LiBi (space group P4/mmm) was studied in linear response in PBEsol, where its total EPC strength equals 0.57. Measurements on it find an electron–phonon coupling constant of 0.66 (by McMillan's formula, inverted McMillan formula). Within linear response in PBEsol, cubic BeRu₂Mo (space group Fm3̄m) is found to have a total EPC strength of 0.21. hexagonal AuAgRa (space group P6̄m2) was studied in linear response in PBEsol, where its total EPC strength equals 0.22. cubic InSc₃O (space group Pm3̄m) was studied in linear response in PBEsol, where its total EPC strength equals 0.28. Within linear response in PBEsol, Zr2Te (space group P4/nmm) is found to have a total EPC strength of 0.20. rhombohedral Pt₂BaRa₃ (space group R3m) was studied in linear response in PBEsol, where its total EPC strength equals 0.14. Within linear response in PBEsol, tetragonal ZnCuSe₂ (space group I4̄2d) is found to have a total EPC strength of 0.44. Within linear response in PBEsol, orthorhombic Ga₂Mg (space group Imma) is found to have a total EPC strength of 0.99. rhombohedral Zr₂NaAsTe₂ (space group R3̄m) was studied in linear response in PBEsol, where its total EPC strength equals 0.45. Within linear response in PBEsol, tetragonal AgPd₂H₂ (space group I4/mmm) is found to have a total EPC strength of 0.53. La3Bi (space group Pm-3m) was studied in linear response in PBEsol, where its total EPC strength equals 0.93. Within linear response in PBEsol, cubic Al₆ScLi (space group Fm3̄m) is found to have a total EPC strength of 0.35. Within linear response in PBEsol, tetragonal RuSrB (space group P4/nmm) is found to have a total EPC strength of 0.33. Within linear response in PBEsol, CaScAl4 (space group R-3m) is found to have a total EPC strength of 0.32.